NiPdSi2 [Pmc21] by r²SCAN => calculated band gap 0.0 eV
ZrTaGe2 [P4/mmm] by r²SCAN => calculated band gap 0.0 eV
RbTl3Br2Cl2 [R-3m] by HSE => calculated band gap 3.6 eV
CaMg2Sb2 [P-3m1] by PBE0@PBE => calculated band gap 2.0 eV
KNaO [Cmcm] by GW (G0W0 from HSE06) => calculated band gap 4.1 eV
thallium hexafluorosilicate (Tl2SiF6) [Fm-3m] by GW (G0W0 from PBE) => calculated band gap 7.7 eV
CsCl-type rubidium chloride by DD-RSH-CAM with spin-orbit coupling => calculated band gap 8.7 eV [observed: RbCl (rocksalt, Fm-3m): band gap = 8.2 eV (80 K, direct, Γ15(3/2)-Γ1 interband threshold, optical absorption)]
cubic perovskite cesium cadmium fluoride [Pm-3m], biaxially strained by +1% in the (001) plane by HSE06@PBE => calculated band gap 5.2 eV
zinc-blende aluminum arsenide [F-43m], -3.6% axial strain along [110] at fixed cross-section by GW (G0W0 from PBEsol) => calculated band gap 1.7 eV [observed: unstrained AlAs (F-43m): band gap = 2.2 eV (298 K)]
NiRuF8 [C2/m] by r²SCAN => calculated band gap 0.6 eV
osmium diboride (OsB2) [R-3m] by r²SCAN => calculated band gap 0.0 eV [observed: OsB2 (Pmmn): band gap = 0 eV (a metal, no gap)]
RbKMg2F6 [Fm-3m] by HSE03 => calculated band gap 9.3 eV
CuMn2Sn2O6(OH)4 [P21/c] by PBE0 => calculated band gap 4.0 eV
diamond-cubic germanium [Fd-3m], (111) slab, film thickness: 13.1 Å, termination: H by PBE+D3(BJ) => calculated band gap 0.4 eV
Sn3WO8 [Immm] by RPBE => calculated band gap 0.0 eV
zinc-blende boron phosphide [F-43m], P = 2 GPa by GGA-PBEsol => calculated band gap 1.1 eV [observed: BP (F-43m) at ambient pressure: band gap = 2.1 eV]
BAlP2 [P3m1] by GW (G0W0 from PBE) => calculated band gap 1.1 eV
YAl4BN6 [P3m1] by GGA-PBE => calculated band gap 2.7 eV
Li2ZnGa2 [R-3m] by r²SCAN => calculated band gap 0.0 eV
GaSi4P [P3m1] by r2SCAN+rVV10 => calculated band gap 0.9 eV
lithium orthothiostannate (Li4SnS4) [I222] by GGA-PBEsol => calculated band gap 2.5 eV [observed: Li4SnS4 (orthorhombic, Pnma): band gap = 3.54 eV]
HgPtS2 [C2/m] by HSE => calculated band gap 2.4 eV
Mg(OH)Br [P63mc] by r2SCAN+D3 => calculated band gap 3.6 eV
PdSi2Se5 [Cm] by optB86b-vdW => calculated band gap 0.8 eV